At the DD-r2SCANH with spin-orbit coupling level, K2TiWO6 (R3m) shows a calculated band-gap energy of 4.0 eV.
At the r2SCAN+U level, BeCo2OF4 (I41/amd) shows a calculated band-gap energy of 2.8 eV.
At the HSE06 level, Rb3Sb2Br9 (P-3m1) shows a calculated band-gap energy of 2.4 eV. Experimentally, it has an optical gap of 2.48 eV (at an unstated temperature).
At the HSEsol level, PdPtS2 (P42/m) shows a calculated band-gap energy of 0.9 eV.
According to r²SCAN, ZnSnAs2P12 (Pnma) has a calculated band-gap energy of 1.2 eV.
According to PBE, NiPt3Ge2Si2 (Pm) has a calculated band-gap energy of 0.0 eV.
According to HSE06, Cs4Pt2O (C2/m) has a calculated band-gap energy of 1.9 eV.
At the PBEsol level, Ca4Ti2SiGeO12 (I4/mmm) shows a calculated band-gap energy of 1.8 eV.
According to optB88-vdW, otavite (cadmium carbonate) (under uniaxial strain of -0.75% in the [0001] direction) has a calculated band-gap energy of 2.8 eV.
According to HSE06, PaCI (C2/m) has a calculated band-gap energy of 0.0 eV.
According to HSE06, Cs2PbSn (C2/c) has a calculated band-gap energy of 1.2 eV.
According to HSE06, LiMn2FeO6 (R3) has a calculated band-gap energy of 2.1 eV.
According to r2SCAN+rVV10, Sr2BN2I (P63/mmc) has a calculated band-gap energy of 2.8 eV.
At the PBE level, NbW3 (Fm-3m) shows a calculated band-gap energy of 0.0 eV.
According to r²SCAN, LiAsF6 (lithium hexafluoroarsenate) (R-3) (fixed LiPF6 cell) has a calculated band-gap energy of 6.3 eV.
At the LAK level, CsKP3 (Fmmm) shows a calculated band-gap energy of 1.3 eV.
According to r²SCAN, LiBO2 (P41212) has a calculated band-gap energy of 8.7 eV. When LiBO2 (P21/c) is measured, the optical gap is 7.56 eV (vacuum-UV transmission cutoff).
According to PBEsol+D3, InB3N4 (P-43m) (+1.5% biaxial strain in the (001) plane) has a calculated band-gap energy of 3.1 eV.
At the HSE06@PBE level, Bi3SbSeTe5 (Cm) (+2% equibiaxial strain in (100), other strain components zero) shows a calculated band-gap energy of 0.4 eV.
According to r²SCAN, Ca3PN (Pm-3m) has a calculated band-gap energy of 1.1 eV.
At the DD-r2SCANH with spin-orbit coupling level, SrSn3F8 (P4mm) shows a calculated band-gap energy of 5.0 eV.
According to HSE06, PbSc2O4 (Pmmn) has a calculated band-gap energy of 2.4 eV.
At the HSE06 level, NaLi2Sb (Fm-3m) shows a calculated band-gap energy of 1.2 eV.
According to r²SCAN, LuPt2Al2 (P4/nmm) has a calculated band-gap energy of 0.0 eV.
At the HSEsol level, K2PdBr4 (potassium tetrabromopalladate(II)) (P4/mmm) shows a calculated band-gap energy of 2.6 eV. In the lab, K2PdBr4 (P4/mmm) shows an optical gap of 1.82 eV (single crystal, 8 K, optical absorption).
At the HSE06 level, CuAu-ordered Ga0.5Al0.5N shows a calculated band-gap energy of 4.2 eV.
At the PBE level, YbBeSi (P63/mmc) shows a calculated band-gap energy of 0.0 eV.
At the HSEsol level, Hf3Si3N8 (P-6) (on the lattice of Ge3Si3N8) shows a calculated band-gap energy of 2.2 eV.
According to HSE06, AgZn2InTe4 (I-4) has a calculated band-gap energy of 1.3 eV.
According to PBE, CdTe (cadmium telluride) (+1% equibiaxial strain in (001), other strain components zero) has a calculated band-gap energy of 0.5 eV. Experimentally, unstrained CdTe (F-43m) has a band gap of 1.49 eV (300 K).
At the r²SCAN level, Be2BN (P-3m1) shows a calculated band-gap energy of 0.0 eV.
At the r2SCAN+rVV10 level, α-TeO2 (P41212) shows a calculated band-gap energy of 3.4 eV. Experimentally, it has an optical gap of 3.75 eV (α).